| Compound | Space group | System | Functional | Remark | Result | experiment |
|---|---|---|---|---|---|---|
| BaZnAsF | P4/nmm | - | r²SCAN | - | density 5.747 g/cm³; mean distance to the nearest neighbour 2.607 Å; lattice constant a 4.235 Å; lattice constant c 9.559 Å; mean distance from the Ba site to its 4 nearest neighbours 2.631 Å | a = 4.235, c = 9.543 Å (powder XRD) |
| glassy Si4N2O5 | - | Cl atom occupying an O site, site-averaged, electron reservoir at the VBM and atomic reservoirs of Cl2 and O2 molecules | HSE | this method failed its lab check in oxides; a learned potential made the glass; HSE06 spreads holes too much in silica | formation energy (charge +1) 2.15 eV | - |
| Fe2C2N3H3F5 | C2/c | - | r²SCAN | - | states at the Fermi level per eV per atom of its element (Fe 3d) 1.16; states at the Fermi level per eV per atom of its element (C 2p) 0.007; states at the Fermi level per eV per atom of its element (N 2p) 0.003; states at the Fermi level per eV per atom of its element (H 1s) 0.00; states at the Fermi level per eV per atom of its element (F 2p) 0.032 | - |
| RbSiH3 | P21/m | - | r²SCAN | without LO-TO splitting | highest zone-center phonon frequency 1953 cm⁻¹ | - |
| K2LiAsO4 | Pbca | - | r²SCAN | - | density 2.81 g/cm³; energy above competing phases 57 meV/atom; cohesive energy 4.09 eV/atom | - |
| Cu2O5P | Pnnm | - | r²SCAN | - | mean electron effective mass 4.30 electron masses | - |
| Nb2Si2Ti | P4/mbm | - | r²SCAN | - | colour CIELAB (L*) 76; colour CIELAB (a*) 4; colour CIELAB (b*) 4; colour CIELAB (C*) 6 | - |
| Al3Cu2Ni3 | P-1 | - | PET-OMat-S (machine-learned potential) | - | bulk modulus 149 GPa | - |